formula, space group, theory, volume per atom [Å^3/atom], expt.
ramsdellite titanium(IV) oxide, Pnma, HSE06, 11.4, volume = 11.43 Å³/atom (diffraction)